Simulation summary

r2SCAN+rVV10 gives C14H10F2N2 (P21/c) a C44 of 9.5 GPa, a C55 of 5.7 GPa, a C66 of 4.5 GPa, a C15 of -0.3 GPa, a C25 of 6.2 GPa and a C35 of 1.3 GPa.
r2SCAN+U gives KCeP4O12 (P21) a per-atom electron population of the occupied P(3p) states of 1.0, a phosphorus 3p band centre (filled states only, valence band top at zero) of -7.61 eV, a per-atom electron population of the occupied O(2p) states of 4.8 and an oxygen 2p band centre (filled states only, valence band top at zero) of -5.33 eV.
r2SCAN+rVV10, harmonic predicts that Sb2AsS2 (C2/m) has a lowest zone-center optical phonon frequency from r2SCAN (imaginary modes shown as negative) of 26 cm⁻¹, an ω_max(Γ) (r2SCAN, no LO-TO splitting) of 328 cm⁻¹, a min. cell-doubling phonon freq. (r2SCAN, imaginary as negative) of -20 cm⁻¹, a r2SCAN imaginary soft-mode frequency (most negative value, 0 if none) of -20 cm⁻¹ and an ω_max (r2SCAN) of 354 cm⁻¹.
r2SCAN+rVV10 with HSE06's edges gives rhombohedral Hf3N2 (R-3c, rhombohedral) (partner: GaN(10-10), face: (0 1 2)) a Schottky barrier E_C − E_F at the junction with GaN(10−10) (r2SCAN+rVV10, HSE06-corrected band edges) of 1.75 eV and a Schottky barrier E_F − E_V at the junction with GaN(10−10) (r2SCAN+rVV10, HSE06-corrected band edges) of 1.49 eV.
r2SCAN+rVV10 predicts that Rb2Y2PaS6 (C2/m) has an energy offset ΔE to the next same-spin valence band of 2.32 eV and a depth of the opposite-spin valence-band top below the VBM of 2.33 eV.
r2SCAN+rVV10 predicts that triclinic C6H8N12Zn (P-1, triclinic) has a convex hull distance ΔE_hull of 282 meV atom⁻¹, an E_coh of 4.52 eV per atom and a density of 1.90 g/cm^3.
GGA-PBEsol gives orthorhombic Cu2MnI4 (Fmm2, orthorhombic) (in the Cu2CoI4 lattice) (remark: doubtful) a hole effective mass (harmonic mean over directions) of 0.645 m_0.
WC predicts that tetragonal CoCu5Ni2 (I4/mmm, tetragonal) (remark: doubtful: it includes the strain energy of another functional's geometry) has an E_f of 0.1 eV per atom.
r2SCAN with HSE06 band edges predicts that a tin-on-beryllium antisite (Sn_Be) in tetragonal Ag2BeSnS4 (I-4, tetragonal) (growth conditions most conducive to defect formation) (remark: further charges may be stable) has a defect formation energy with E_F halfway between the VBM and CBM of 1.15 eV.
r2SCAN+rVV10 with HSE06 band edges predicts that Pd2B(110)/BaH2(001) (remark: this method failed a lab check: a barrier's change between two metals on one substrate) has an n-type SBH of 1.23 eV and a p-type SBH of 2.66 eV.
r2SCAN+rVV10 with HSE06 band edges gives the 2D heterostructure WTe2/PtSeTe (remark: this method failed a lab check: barrier for holes) a valence band offset (PtSeTe relative to WTe2) of -0.036 eV.
r2SCAN+rVV10 gives PtCoO2(01-12)/PdHg(101) a W_sep of 1.60 J/m², a closest atomic contact across the interface of 2.17 Å and a ΔΦ (PtCoO2 relative to PdHg) of 0.27 eV.
GGA-PBEsol predicts that trigonal GeSi2 (P3m1, trigonal) (-2.4% axial strain in the [0001] direction) has an average volume per atom of 20 Å³/atom.
r²SCAN predicts that the (100) surface of titanite-type CaGe2O5 (C2/c) (ending in O over O and CaGe2O) has an E_surf of 0.7 J/m².
r2SCAN+rVV10 with HSE06 band edges gives a sodium vacancy defect (Vac_Na) in rhombohedral NaSmSe2 (R-3m, rhombohedral) (growth conditions most conducive to defect formation) (remark: further charges may be stable) a defect formation energy with E_F halfway between the VBM and CBM of 0.56 eV.
r2SCAN+rVV10 gives LiBr(100)/SiGe(110) a W_sep of 0.348 J/m², a closest atomic contact across the interface of 2.47 Å and an interface dipole barrier of -1.08 eV.
r2SCAN+rVV10 with HSE06 band edges gives a thallium vacancy defect (Va_Tl) in cubic Tl3VSe4 (I-43m, cubic) (growth conditions most conducive to defect formation) (remark: further charges may be stable) a defect formation energy with E_F halfway between the VBM and CBM of 0.36 eV.
r²SCAN predicts that HgF2 (Fm-3m) has a shear modulus μ of 18.5 GPa, a modulus of elasticity of 52.5 GPa, a Poisson's ratio of 0.42, a density of 9.28 g/cm^3, a bulk modulus of 105 GPa and a universal elastic anisotropy (A_U) of 2.5. As measured, it has a bulk modulus of 94.4 GPa (powder, high-pressure X-ray diffraction).
r²SCAN gives orthorhombic La2Pb5Sn3 (Cmmm, orthorhombic) a density of 9.15 g/cm^3, an energy above the lowest-energy combination of other phases of 101 meV atom⁻¹, an E_coh of 3.52 eV per atom and a D(E_F) of 0.46 per eV per atom.
r²SCAN gives wurtzite-derived Zn2PN3 ((001)-plane biaxial strain: +2%) an average volume per atom of 11 Å³/atom.
r²SCAN predicts that hexagonal CuS has a computed bandgap energy of 0.0 eV.
r²SCAN gives monoclinic Zr3Fe2Ge4 (C2/m, monoclinic) a C44 of 59.5 GPa, a C55 of 72.6 GPa, a C66 of 92.9 GPa, a C15 of 9.6 GPa, a C25 of 6.4 GPa and a C35 of -23.4 GPa.
HSE06+SOC predicts that Zn5Te4Se (P3m1) has an intrinsic carrier concentration at 600 K of 8.9e+13 per cm³ and an intrinsic carrier concentration at 900 K of 8.7e+15 per cm³.
r²SCAN predicts that the (010) surface of Fe5Ge (C2/m) has an E_surf of 2.1 J/m².